K₂LiAlF₆ (P6₃mc, hexagonal) by GGA-PBE -> V/N 13.2 Å³ per atom; vs lab value: K2LiAlF6 (Fm-3m): volume 12.06 Å³/atom (diffraction)
NpB₃ (R3̄m, rhombohedral) by GGA-PBE -> V/N 11.6 Å³ per atom
Ba₃P₄ (Fdd2, orthorhombic) by r2SCAN+rVV10 -> V/N 29.8 Å³ per atom; vs lab value: volume 29.74 Å³/atom (diffraction)
cubic rubidium hexafluorogermanate by GGA-PBEsol -> V/N 17.3 Å³ per atom; vs lab value: Rb2GeF6 (P63mc): volume 16.35 Å³/atom (diffraction)
Na₄O(O₂) (P2/m, monoclinic) by r²SCAN -> V/N 14.6 Å³ per atom
Zr₂I₃Br (Cm, monoclinic) by r2SCAN+rVV10 -> V/N 30.7 Å³ per atom
L12 Pt₃In by LAK -> V/N 17.0 Å³ per atom; vs lab value: volume 15.86 Å³/atom (diffraction)
Eu2As2O7 (C2/m) by r²SCAN -> V/N 16.0 Å³ per atom